First-principles data

## Ba2Pt2Au [Immm]
r2SCAN meta-GGA results
computed band gap in the presence of spin-orbit coupling: 0.00 eV

## WSSe [P6<sub>3</sub>/mmc], randomly mixed alloy
HSE06 hybrid DFT results
computed band gap in the presence of spin-orbit coupling: 1.48 eV
computed lowest direct bandgap: 2.08 eV
computed bowing parameter b of the energy gap: 0.00 eV
lab value: WSSe (P3m1): optical gap 1.84 eV (film, 1 layer, photoluminescence band centre); WSSe (alloy, P63/mmc): optical gap 1.77 eV (1 layer, micro-photoluminescence peak)

## TaMn2B4 [Immm]
r2SCAN meta-GGA results
computed band gap in the presence of spin-orbit coupling: 0.00 eV

## Y<sub>4</sub>NpP<sub>5</sub> [Immm]
r2SCAN meta-GGA results
computed band gap in the presence of spin-orbit coupling: 0.00 eV